First-principles data

compound	space group	case	method	cell volume per atom [A^3/atom]	expt.
tetragonal CuGa2Te4	P-42m	-	r2SCAN+SOC	29.6	-
rhombohedral VMn2GaO6	R3	(0001)-plane biaxial strain: -0.8%	r2SCAN meta-GGA	10.0	-
orthorhombic SrMgO2	Cmcm	-	MACE-MPA-0 (machine-learned potential)	14.4	-
monoclinic La3Rh4Al2	C2/m	-	r2SCAN meta-GGA	21.2	-
trigonal Ba3YPd2O9	P-3m1	-	r2SCAN meta-GGA	14.1	-
Sc3AlN4	Cmmm	-	r2SCAN meta-GGA	10.7	-
cubic Ag3InHfTe4	P-43m	-	r2SCAN+rVV10	33.9	-
WFeB4	P-6m2	-	r2SCAN meta-GGA	8.7	-
Mg2Cd5O7	Imm2	-	DFT (PBEsol)	14.9	-
triclinic C22H24S2	P-1	under 1.5 GPa	rVV10	8.3	C22H24S2 (P-1) at ambient pressure: volume = 9.79 Å³/atom (300 K, diffraction)
orthorhombic La3Ir2Cu2Si4	Immm	-	r2SCAN meta-GGA	19.4	-
monoclinic Ba2YAu5S6	C2/m	-	r2SCAN meta-GGA	23.6	-
monoclinic SrRu2Ga5	C2/m	-	r2SCAN+D3(BJ)-ATM	18.3	-
triclinic C15H19NO5	P-1	-	r2SCAN+rVV10	8.5	-
tetragonal MgVGe	P4/nmm	-	HSEsol	16.2	-
rhombohedral Ge2BiSbSe5	R3m	-	DFT-LDA	24.6	-